Q: What does r2SCAN+U and HSE06 give for Y<sub>2</sub>MoO<sub>5</sub> [Pnma]?
A: The static relative permittivity is 16.9.

Q: What does r2SCAN+rVV10 give for Rb2Hg3Sn2S8 [P21/c]?
A: The V<sub>zz</sub> at the Rb nucleus is 1.86 ×10²¹ V/m², the rubidium electric field gradient (EFG) asymmetry parameter is 0.39, the absolute value of eQV_zz/h at the rubidium nucleus is 6.01 MHz, the highest ν<sub>NQR</sub>(Rb) is 3.08 MHz, the V<sub>zz</sub> at the Sn nucleus is -7.19 ×10²¹ V/m² and the tin electric field gradient (EFG) asymmetry parameter is 0.86.

Task: estimate the r2SCAN shifted to the HSE06 gap result for AgSeO4 [P-1, no. 2].
Answer: refractive index n (λ → ∞) 2.19, electronic contribution to the dielectric constant 4.79, index of refraction at 589 nm 3.48, long-wavelength birefringence 0.748, birefringence (λ = 589 nm) 3.250 and direct optical absorption onset E<sub>onset</sub> at 1 μm⁻¹ 2.11 eV

Task: estimate the DFT (r2SCAN) result for Sr<sub>2</sub>SF<sub>2</sub> [P-3m1].
Answer: E<sub>f</sub> -3.50 eV/atom

Task: estimate the vdW-DF-cx result for dithallium tritelluride (Tl<sub>2</sub>Te<sub>3</sub>) [C2/c].
Answer: E<sub>f</sub> -0.17 eV/atom
In the lab, it shows a formation enthalpy of -90.2 kJ/mol (at 298 K, by electromotive force measurements).

Task: estimate the hybrid DFT (HSE06) result for LiRhS<sub>2</sub> [P-3m1].
Answer: calculated band gap 1.95 eV

Task: estimate the DFT (r2SCAN) result for Sc<sub>2</sub>NiIn<sub>8</sub> [P4/mmm].
Answer: E<sub>f</sub> -0.34 eV/atom

Q: What does DFT (r2SCAN) give for a (1-10)-oriented surface of Ca<sub>8</sub>Al<sub>3</sub> [P-1] (outermost layer Ca, subsurface Ca and Ca)?
A: The work function is 3.10 eV.

Task: estimate the hybrid DFT (HSE06) result for a missing oxygen atom (VO) in a-La<sub>0.1818</sub>Si<sub>0.1818</sub>O<sub>0.6364</sub> (mean over sites) (remark: this method failed its lab check; a learned potential made the glass).
Answer: effective U for charge state +1 -1.84 eV, effective U for charge state 0 2.19 eV and effective U for charge state -1 0.03 eV

Task: estimate the r2SCAN+rVV10 with HSE06 band edges result for 1L BiOI supported on RuO<sub>2</sub> (110) (remark: this method failed a lab check: a barrier's change between two contacts, against spectra).
Answer: Schottky barrier to the valence band 1.766 eV

Task: estimate the DFT (r2SCAN) result for LiAl(PO<sub>4</sub>)(OH) [P-1].
Answer: phonon free energy at 50 K 122 meV per atom, phonon free energy at 100 K 121 meV per atom, phonon free energy at 200 K 117 meV per atom, phonon free energy at 298 K 108 meV per atom, phonon free energy at 600 K 52 meV per atom and phonon free energy at 1000 K -72 meV per atom

Q: What does r2SCAN with the coupling to phonons give for PrTiN<sub>2</sub> [Pmmn]?
A: The Sommerfeld coefficient γ (r2SCAN, SOC-corrected where applicable) is 6.82 mJ/(mol K²).